First-principles data

Compound  Symmetry  System  Method  Remark  Result  observed
SrZnSn  P63/mmc  119Sn Mössbauer spectrum  r²SCAN  -  Sn isomer shift δ (vs. CaSnO3 or SnO2) 1.75 mm/s; Sn quadrupole splitting 0.36 mm/s; V_zz(Sn) -4.36 ×10²¹ V/m²; EFG asymmetry parameter η at the Sn site 0.00  -
HfFe2F8  No. 121  -  HSE06  -  theoretical energy gap 4.19 eV  -
Li2BeF4  R-3  at 600 K  r²SCAN  -  lattice thermal conductivity along the a axis 1.9 W m⁻¹ K⁻¹; lattice thermal conductivity along [010] 1.9 W m⁻¹ K⁻¹; κ_ph ∥ c 2.3 W m⁻¹ K⁻¹  -
Ru4BiGd3O14  No. 166  -  r²SCAN  -  effective hole mass parallel to the ab plane 5.8 m₀; hole effective mass along the c axis 4.5 m₀  -
Ba3Te2F2  C2/m  -  r²SCAN+rVV10  -  energy separation ΔE to the next valence band 0.19 eV  -
Sr3GaN3  P63/m  N vacancy  DD-RSH-CAM  further charges may be stable  (2+/3+) level relative to the valence band maximum 0.15 eV; (2+/3+) level's depth below the conduction band minimum 1.59 eV; (1+/2+) level relative to the valence band maximum 0.75 eV; (1+/2+) level's depth below the conduction band minimum 0.98 eV; (0/1+) level relative to the valence band maximum 1.72 eV; (0/1+) level's depth below the conduction band minimum 0.02 eV  -
AlGa3InAs5  No. 160  -  optPBE-vdW  -  formation energy -0.34 eV per atom  -
Al4InCuO8  No. 216  -  PBEsol  -  Hill shear modulus 55.92 GPa; Young's modulus E in the Hill approximation 152.7 GPa; elastic stiffness constant C11 261.7 GPa; elastic stiffness constant C12 153.1 GPa; elastic stiffness constant C44 57.00 GPa; Hill-averaged Poisson ratio 0.365  -
pseudobrookite TiSc2O5  -  p-type conduction  HSE06 + SOC  -  thermopower S with 1e+18 carriers/cm³ at 600 K 715 μV K⁻¹; thermopower S with 1e+19 carriers/cm³ at 600 K 517 μV K⁻¹; thermopower S with 1e+20 carriers/cm³ at 600 K 321 μV K⁻¹; thermopower S with 1e+21 carriers/cm³ at 600 K 143 μV K⁻¹  -
CaN2  No. 15  -  r²SCAN  -  unsigned quadrupole coupling constant (QCC) of N 0.440 MHz; position of the highest-frequency peak in the nitrogen NQR spectrum 0.359 MHz  -
ScSAt  No. 59  -  r²SCAN shifted to the HSE06 gap + SOC  -  static refractive index n(0) 2.55; high-frequency dielectric constant ε_∞ 6.49; refractive index n (λ = 589 nm) 3.01; long-wavelength refractive-index anisotropy 0.282; Δn at 589 nm 0.628; photon energy hν at the 1 per micron onset of direct absorption 2.00 eV  -
Rb2CaSe2O6  No. 166  -  HSE06  -  theoretical direct band gap 5.29 eV; theoretical E_gap with SO coupling 5.06 eV  -
CoPS  No. 14  -  PBEsol  -  median of the energy distribution of optical transitions 2.996 eV; total energy with respect to the Pca21 structure 11.11 meV per atom  -
PtSr8N4  No. 166  -  r²SCAN+rVV10  -  shear modulus 19.7 GPa; elastic modulus 50.2 GPa; Poisson's coefficient ν 0.27; calculated density 4.44 g/cm^3; incompressibility K 36.8 GPa; elastic anisotropy (universal index) 0.95  -
PdFe3P  No. 221  -  optB86b-vdW+SOC  -  electronic DOS in a window of about ±0.2 eV centered on the Fermi energy 1.238 states/eV per atom; max. atomic spin moment m_s 2.390 Bohr magnetons; magnitude of the largest atomic orbital magnetic moment 0.076 Bohr magnetons  -
GaLi3N2  No. 206  -  r²SCAN  -  shear modulus 97.0 GPa; elastic modulus 224 GPa; Poisson's coefficient ν 0.16; calculated density 3.61 g/cm^3; incompressibility K 108 GPa; elastic anisotropy (universal index) 0.13  density 3.35 g/cm³ (cubic, experimental, not X-ray density)
NiLaO3  No. 167  uniaxial [1-100] strain of -1.2%  HSE06  -  theoretical energy gap 0.00 eV  unstrained NiLaO3 (R-3c): band gap 0 eV (a metal, no gap)
Mg2Ag6Al  P42/mnm  -  r²SCAN  -  shear modulus 30.7 GPa; elastic modulus 82.9 GPa; Poisson's coefficient ν 0.35; calculated density 7.79 g/cm^3; incompressibility K 91.4 GPa; elastic anisotropy (universal index) 0.84  -
Sc2OsC2  Pnma  -  r²SCAN+rVV10  -  calculated density 7.47 g/cm^3; energy relative to the most stable decomposition products -11 meV per atom; crystal binding energy relative to isolated atoms 7.06 eV per atom; D(E_F) 0.50 per eV per atom  -
HfTiMnRh  P4mm  -  r²SCAN  -  N(E_F) with SOC 0.19 per eV per atom; cohesive energy with SOC 5.33 eV per atom  -
α-Al2O3  No. 167  Cu–Mg defect pair (Cu_i–Mg_Al)  HSE06  Mg_Al–Cu_i(+2) can rearrange into a lower defect; Mg_Al–Cu_i can rearrange into a lower defect  (1+/2+) level relative to the valence band maximum 1.22 eV; (1+/2+) level's depth below the conduction band minimum 6.89 eV  -
GaIrTaLi  No. 216  -  r²SCAN shifted to the HSE06 gap  -  static refractive index n(0) 4.10; high-frequency dielectric constant ε_∞ 16.8; refractive index n (λ = 589 nm) 5.45; photon energy hν at the 1 per micron onset of direct absorption 2.09 eV; theoretical optical absorption onset relative to E_g 0.64 eV; photon energy hν at the 10 per micron onset of direct absorption 2.30 eV  -
amorphous 80SiO2·14.3B2O3·5.7ZrO2  -  -  r²SCAN  a learned potential made the glass  low-frequency dielectric constant 3.97  -
RuScLa  No. 129  -  PET-MAD-S 1.6 (machine-learned potential)  doubtful: it relaxed to a cell whose proportions differ from the given one's by over 8%  bulk modulus K 64 GPa  -